Computed values

SmCdGa in P-62m by r²SCAN -> isochoric heat capacity (50 K) 34.5 J/(mol K), isochoric heat capacity (100 K) 59.4 J/(mol K), isochoric heat capacity (200 K) 70.5 J/(mol K), isochoric heat capacity (298 K) 72.9 J/(mol K), isochoric heat capacity (600 K) 74.4 J/(mol K), isochoric heat capacity (1000 K) 74.7 J/(mol K)
rhombohedral KAg2IrCl6 in R-3 by r2SCAN+rVV10 -> isochoric heat capacity (50 K) 97 J/(mol K), isochoric heat capacity (100 K) 166 J/(mol K), isochoric heat capacity (200 K) 219 J/(mol K), isochoric heat capacity (298 K) 235 J/(mol K), isochoric heat capacity (600 K) 246 J/(mol K), isochoric heat capacity (1000 K) 248 J/(mol K)
trigonal ScSiTe3 in P-31m by r2SCAN+rVV10 -> isochoric heat capacity (50 K) 49.5 J/(mol K), isochoric heat capacity (100 K) 83.0 J/(mol K), isochoric heat capacity (200 K) 108.0 J/(mol K), isochoric heat capacity (298 K) 116.0 J/(mol K), isochoric heat capacity (600 K) 122.5 J/(mol K), isochoric heat capacity (1000 K) 124.0 J/(mol K)
monoclinic Fe3OF5 in C2/m by r2SCAN+U -> isochoric heat capacity (50 K) 27.9 J/(mol K), isochoric heat capacity (100 K) 87.3 J/(mol K), isochoric heat capacity (200 K) 159.3 J/(mol K), isochoric heat capacity (298 K) 189.0 J/(mol K), isochoric heat capacity (600 K) 214.2 J/(mol K), isochoric heat capacity (1000 K) 220.5 J/(mol K)
triclinic NiGaO3 in P-1 by r2SCAN+U -> isochoric heat capacity (50 K) 7.0 J/(mol K), isochoric heat capacity (100 K) 29.0 J/(mol K), isochoric heat capacity (200 K) 69.0 J/(mol K), isochoric heat capacity (298 K) 91.5 J/(mol K), isochoric heat capacity (600 K) 114.5 J/(mol K), isochoric heat capacity (1000 K) 121.0 J/(mol K)
rhombohedral Gd3YO6 in R-3 by r²SCAN -> isochoric heat capacity (50 K) 36 J/(mol K), isochoric heat capacity (100 K) 93 J/(mol K), isochoric heat capacity (200 K) 171 J/(mol K), isochoric heat capacity (298 K) 206 J/(mol K), isochoric heat capacity (600 K) 237 J/(mol K), isochoric heat capacity (1000 K) 245 J/(mol K)
monoclinic AgRu(SO4)2 in C2/m by r²SCAN -> isochoric heat capacity (50 K) 46 J/(mol K), isochoric heat capacity (100 K) 92 J/(mol K), isochoric heat capacity (200 K) 156 J/(mol K), isochoric heat capacity (298 K) 198 J/(mol K), isochoric heat capacity (600 K) 259 J/(mol K), isochoric heat capacity (1000 K) 282 J/(mol K)
triclinic Li2Mg2Si4O11 in P-1 by r²SCAN -> isochoric heat capacity (50 K) 28 J/(mol K), isochoric heat capacity (100 K) 104 J/(mol K), isochoric heat capacity (200 K) 232 J/(mol K), isochoric heat capacity (298 K) 308 J/(mol K), isochoric heat capacity (600 K) 410 J/(mol K), isochoric heat capacity (1000 K) 448 J/(mol K)
hexagonal Ba3Fe2PtO9 in P6_3mc by r2SCAN+U -> isochoric heat capacity (50 K) 61 J/(mol K), isochoric heat capacity (100 K) 152 J/(mol K), isochoric heat capacity (200 K) 261 J/(mol K), isochoric heat capacity (298 K) 310 J/(mol K), isochoric heat capacity (600 K) 356 J/(mol K), isochoric heat capacity (1000 K) 368 J/(mol K)
orthorhombic Bi2O2(SeO4) in Ccce by r²SCAN -> isochoric heat capacity (50 K) 47.7 J/(mol K), isochoric heat capacity (100 K) 92.7 J/(mol K), isochoric heat capacity (200 K) 149.4 J/(mol K), isochoric heat capacity (298 K) 177.3 J/(mol K), isochoric heat capacity (600 K) 208.8 J/(mol K), isochoric heat capacity (1000 K) 218.7 J/(mol K)
rhombohedral LaRh(BO3)2 in R-3 by r²SCAN -> isochoric heat capacity (50 K) 27 J/(mol K), isochoric heat capacity (100 K) 67 J/(mol K), isochoric heat capacity (200 K) 123 J/(mol K), isochoric heat capacity (298 K) 158 J/(mol K), isochoric heat capacity (600 K) 212 J/(mol K), isochoric heat capacity (1000 K) 234 J/(mol K)
NdB4 in P4/mbm by r²SCAN -> isochoric heat capacity (50 K) 9.0 J/(mol K), isochoric heat capacity (100 K) 22.5 J/(mol K), isochoric heat capacity (200 K) 49.5 J/(mol K), isochoric heat capacity (298 K) 73.0 J/(mol K), isochoric heat capacity (600 K) 106.0 J/(mol K), isochoric heat capacity (1000 K) 117.0 J/(mol K)
Sr2CuRhO5 in Cmc21 by r²SCAN -> isochoric heat capacity (50 K) 35.1 J/(mol K), isochoric heat capacity (100 K) 85.5 J/(mol K), isochoric heat capacity (200 K) 153.0 J/(mol K), isochoric heat capacity (298 K) 184.5 J/(mol K), isochoric heat capacity (600 K) 212.4 J/(mol K), isochoric heat capacity (1000 K) 220.5 J/(mol K)
monoclinic C6H10EuN3O11P2 in C2/c by r2SCAN+rVV10 -> isochoric heat capacity (50 K) 79 J/(mol K), isochoric heat capacity (100 K) 168 J/(mol K), isochoric heat capacity (200 K) 280 J/(mol K), isochoric heat capacity (298 K) 373 J/(mol K), isochoric heat capacity (600 K) 564 J/(mol K), isochoric heat capacity (1000 K) 676 J/(mol K)
monoclinic MnRh2Te2Se2 in C2/m by r²SCAN -> isochoric heat capacity (50 K) 58.1 J/(mol K), isochoric heat capacity (100 K) 121.8 J/(mol K), isochoric heat capacity (200 K) 158.2 J/(mol K), isochoric heat capacity (298 K) 166.6 J/(mol K), isochoric heat capacity (600 K) 172.9 J/(mol K), isochoric heat capacity (1000 K) 173.6 J/(mol K)
orthorhombic Ca2Ga2O5 in Ima2 by r²SCAN -> isochoric heat capacity (50 K) 21.6 J/(mol K), isochoric heat capacity (100 K) 72.9 J/(mol K), isochoric heat capacity (200 K) 143.1 J/(mol K), isochoric heat capacity (298 K) 177.3 J/(mol K), isochoric heat capacity (600 K) 209.7 J/(mol K), isochoric heat capacity (1000 K) 218.7 J/(mol K)
orthorhombic Cu2GeTe3 in Imm2 by r2SCAN+rVV10 -> isochoric heat capacity (50 K) 61.8 J/(mol K), isochoric heat capacity (100 K) 109.8 J/(mol K), isochoric heat capacity (200 K) 137.4 J/(mol K), isochoric heat capacity (298 K) 144.0 J/(mol K), isochoric heat capacity (600 K) 148.2 J/(mol K), isochoric heat capacity (1000 K) 149.4 J/(mol K)
cubic La6Mg23P in Fm-3m by r²SCAN -> isochoric heat capacity (50 K) 204 J/(mol K), isochoric heat capacity (100 K) 471 J/(mol K), isochoric heat capacity (200 K) 657 J/(mol K), isochoric heat capacity (298 K) 705 J/(mol K), isochoric heat capacity (600 K) 738 J/(mol K), isochoric heat capacity (1000 K) 744 J/(mol K)
rhombohedral InF3 in R-3c by r²SCAN -> isochoric heat capacity (50 K) 20.8 J/(mol K), isochoric heat capacity (100 K) 46.0 J/(mol K), isochoric heat capacity (200 K) 73.2 J/(mol K), isochoric heat capacity (298 K) 84.8 J/(mol K), isochoric heat capacity (600 K) 95.6 J/(mol K), isochoric heat capacity (1000 K) 98.0 J/(mol K); vs lab value: heat capacity = 92 J/(mol K) (298 K)
monoclinic La2CoMnO6 in P2_1/c by r2SCAN+U -> isochoric heat capacity (50 K) 32 J/(mol K), isochoric heat capacity (100 K) 86 J/(mol K), isochoric heat capacity (200 K) 163 J/(mol K), isochoric heat capacity (298 K) 200 J/(mol K), isochoric heat capacity (600 K) 235 J/(mol K), isochoric heat capacity (1000 K) 244 J/(mol K)
tetragonal MnPt2 in I4_1/amd by r²SCAN -> isochoric heat capacity (50 K) 25.5 J/(mol K), isochoric heat capacity (100 K) 52.5 J/(mol K), isochoric heat capacity (200 K) 68.1 J/(mol K), isochoric heat capacity (298 K) 71.7 J/(mol K), isochoric heat capacity (600 K) 74.1 J/(mol K), isochoric heat capacity (1000 K) 74.4 J/(mol K)
monoclinic CH5ClNO3PZn in P2_1/c by r2SCAN+rVV10 -> isochoric heat capacity (50 K) 38 J/(mol K), isochoric heat capacity (100 K) 78 J/(mol K), isochoric heat capacity (200 K) 127 J/(mol K), isochoric heat capacity (298 K) 159 J/(mol K), isochoric heat capacity (600 K) 222 J/(mol K), isochoric heat capacity (1000 K) 264 J/(mol K)
tetragonal ScNi4As2 in P4_2/mnm by r²SCAN -> isochoric heat capacity (50 K) 36.4 J/(mol K), isochoric heat capacity (100 K) 100.1 J/(mol K), isochoric heat capacity (200 K) 148.4 J/(mol K), isochoric heat capacity (298 K) 161.7 J/(mol K), isochoric heat capacity (600 K) 171.5 J/(mol K), isochoric heat capacity (1000 K) 173.6 J/(mol K)
monoclinic BaSiO3 in C2/c by r²SCAN -> isochoric heat capacity (50 K) 20.0 J/(mol K), isochoric heat capacity (100 K) 44.0 J/(mol K), isochoric heat capacity (200 K) 72.0 J/(mol K), isochoric heat capacity (298 K) 88.5 J/(mol K), isochoric heat capacity (600 K) 111.0 J/(mol K), isochoric heat capacity (1000 K) 119.0 J/(mol K); vs lab value: BaSiO3 (P212121): heat capacity = 90 J/(mol K) (298 K, National Bureau of Standards tables value)